At the r2SCAN meta-GGA level, CsB(OH)4 (P4212) shows a V/N of 10.9 Å^3/atom. According to r2SCAN+U, MnNaK2F6 (#87) has a V/N of 14.2 Å^3/atom. According to PET-MAD-S 1.6+D3(BJ) (machine-learned potential), SnO2 (P42/nmc) has a V/N of 11.3 Å^3/atom. In experiments on SnO2 (P42/mnm), the volume is 11.92 Å³/atom (diffraction). At the DFT (PBE) level, CrMnO4 (#65) shows a V/N of 9.5 Å^3/atom. In the lab, CrMnO4 (Cmcm) shows a volume of 12.84 Å³/atom (298 K, diffraction). At the r2SCAN meta-GGA level, ordered Zr1.5Ti0.5Pt (#227) shows a V/N of 19.3 Å^3/atom. According to PET-OMAD-S (machine-learned potential), NaMg5 (P-62m) has a V/N of 23.7 Å^3/atom. According to r2SCAN+U, MoCuF6 (#2) has a V/N of 12.9 Å^3/atom. According to r2SCAN meta-GGA, cubic perovskite TiSrO3 has a V/N of 12.0 Å^3/atom. Experiment gives TiSrO3 (Pm-3m) a volume of 11.91 Å³/atom (diffraction). At the r2SCAN meta-GGA level, AlGaLi (#194) shows a V/N of 17.0 Å^3/atom. According to r2SCAN+rVV10, NaPaKr2Cl6 (P312) has a V/N of 35.8 Å^3/atom. According to r2SCAN meta-GGA, WK2O4 (#164) has a V/N of 19.0 Å^3/atom. When WK2O4 (C2/m) is measured, the volume is 18.36 Å³/atom (diffraction). At the MEAM (force field) level, B20 AlPt (at 5 GPa) shows a V/N of 14.2 Å^3/atom.